Calculated properties

Within r2SCAN+rVV10, monoclinic Sr2P2Se6 in P2_1/c, No. 14 is found to have a DOS effective mass md* of the conduction band of 2.9 m₀, an effective density of states in the conduction band at 300 K of 1.2e+20 per cm³, a CB1–CB2 separation of 0.00 eV, a hole effective mass mh* of 1.7 m₀, a m*_DOS,h of 1.9 m₀ and an effective density of states for holes at T = 300 K of 6.5e+19 per cm³.

ZrMn2C2 in P-3m1 was studied in DFT (r2SCAN), where its elastic modulus c11 equals 359 GPa, its elastic modulus c12 equals 158 GPa, its elastic modulus c13 equals 159 GPa, its elastic modulus c33 equals 394 GPa, its elastic modulus c44 equals 175 GPa and its elastic modulus c14 equals -7.6 GPa.

cubic NiRu7 in Fm-3m, No. 225 was studied in DFT (PBEsol), where its density of electronic states g(E) within roughly 0.2 eV on either side of the Fermi level equals 0.894 states/eV per atom.

tetragonal NaIn3P2Te2 in P-4m2, No. 115 ((001)-plane biaxial strain: -3%, cell clamped out of plane) was studied in HISS, where its lowest zone-centre optic mode frequency (negative when imaginary) equals 16.81 cm-1.

Ce4AmO9 in Imm2 was studied in r2SCAN+U, where its plasma energy equals 0.38 eV, its Fermi-surface rms average of vF equals 0.36 ×10⁵ m/s, its ρ0 × λ equals 133 ×10⁻¹⁶ Ω m², its minimum plasma frequency equals 0.19 eV, its plasma frequency along the direction where it is highest equals 0.46 eV and its ρ × λ (best axis) equals 88.1 ×10⁻¹⁶ Ω m².

Within DFT (r2SCAN), monoclinic Ti6WGa5 in C2/m, No. 12 is found to have a ⟨V_Bader⟩(Ti) of 11.5 Å³, a ⟨V_Bader⟩(W) of 23.0 Å³ and a ⟨V_Bader⟩(Ga) of 19.0 Å³.

orthorhombic CeNiSn2 in Cmcm, No. 63 was studied in DFT (r2SCAN), where its ρλ along the worst axis equals 23.0 ×10⁻¹⁶ Ω m².

Sb4O5Br2 in P21/c was studied in r2SCAN+rVV10, where its calculated Eg (direct) equals 3.04 eV and its calculated Eg (with SOC) equals 2.48 eV. Measurements on it find a band gap of 3.4 eV (powder, UV-vis absorption edge).

Fm-3m Pd(111) on P63/mmc WS2(0001) was studied in r2SCAN+rVV10 (remark: this method failed a lab check: work of separation), where its work of separation equals 1.24 J/m2.

Within vdW-DF3-opt2, monoclinic La4NCl5 in C2/m, No. 12 is found to have a calculated energy gap of 0.00 eV.

tetragonal rubidium niobate in P4mm, No. 99 was studied in DFT (r2SCAN) (remark: without LO-TO splitting), where its ω_max(Γ) equals 855 cm-1.

Within DFT (PBEsol), the (100) surface of BaMnFeP2 in I-4m2 (7.6 Å film) is found to have a surface energy σ of 1.49 J/m2.

Pt7Co4 in P-1 was studied in PBEsol+DMFT, where its maximum dynamically screened moment of a d shell in the paramagnetic state equals 1.645 Bohr magnetons, its largest instantaneous d-shell magnetic moment equals 1.927 Bohr magnetons and its effective mass enhancement equals 3.654.

hexagonal CHF3 in P6_3, No. 173 (P = 3 GPa) was studied in DD-r2SCANH, where its calculated lowest direct bandgap equals 16.30 eV.

monoclinic Na2MnInSe4 in P2/m, No. 10 was studied in DFT (r2SCAN), where its local magnetic moment on Mn equals 4.04 Bohr magnetons.

trigonal W2Mo in P-3m1, No. 164 was studied in DFT (r2SCAN), where its elastic modulus c11 equals 497 GPa, its elastic modulus c12 equals 201 GPa, its elastic modulus c13 equals 214 GPa, its elastic modulus c33 equals 486 GPa, its elastic modulus c44 equals 160 GPa and its elastic modulus c14 equals 18.6 GPa.